crystal & symmetry & case & method & remark & result & experiment \\
\hline
PtSe & P4/mbm & - & DFT-r2SCAN & - & density 11.03 g/cm³; energy above competing phases 129 meV/atom; cohesive energy 4.37 eV/atom & - \\
Al2PSb & P3m1 & - & DFT-PBE & doubtful: the gap is so narrow that the bands may be inverted & mean electron effective mass 0.16 electron masses & - \\
rock salt strontium monotelluride & - & - & r2SCAN+D3(BJ) & - & theoretical smallest direct gap 2.858 eV & smallest direct gap = 3.6 eV (optical spectroscopy) \\
NaTeTl & P4/nmm & - & r2SCAN+rVV10, quasi-harmonic to first order & - & mean linear thermal expansion at 300 K by r2SCAN 31.4 10⁻⁶/K; mean Grüneisen parameter at 300 K by r2SCAN with dispersion forces 1.6; thermal pressure coefficient at 300 K by r2SCAN 2.03 MPa/K & - \\
AgCl$_{3}$Ni & R3c & - & DFT-r2SCAN & - & net magnetic moment 0.00 μB per atom & - \\
AlKSi & F$\bar{4}$3m & - & DFT-PBEsol & - & theoretical smallest direct gap 0.282 eV & - \\
antifluorite dilithium telluride & - & - & PBEsol+D3(BJ) & - & lowest optical phonon at the zone centre (negative if imaginary) 292.7 cm⁻¹ & - \\
cobaltous iodide & - & atomically thin sheet, 2L, θ = 0°, I aligned over a deeper I atom & rev-vdW-DF2 & - & density of states within about 0.2 eV of the Fermi level 0.873 states/eV per atom; spin polarisation near the Fermi level 98.32 %; largest spin moment on one atom 0.899 μB & - \\